Calculated properties

CuAu-ordered CuAlSe2 by PBEsol → volume 21.3 Å³ per atom; vs measured: CuAlSe2 (I-42d): volume 21.54 Å³/atom (diffraction)
HNiO2 (Pmn21) by RPA@r²SCAN → formation energy -0.90 eV per atom; vs measured: HNiO2 (phase not stated): formation enthalpy -391.2 kJ/mol (298 K)